Simulation summary

[GGA-PBEsol] rutile iridium oxide, P = 3 GPa: resistivity from phonons at 300 K (in the basal plane) = 6.728 μΩ cm, resistivity from phonons at 300 K (along c) = 10.98 μΩ cm, electron-phonon coupling constant λ = 0.155, electrons' mean free path at 300 K = 16.72 nm; vs measured: IrO2 (rutile, P42/mnm) at ambient pressure: resistivity = 28 μΩ cm (single crystal, in the basal plane, 300 K, resistivity), resistivity = 49 μΩ cm (single crystal, along c, 300 K, resistivity)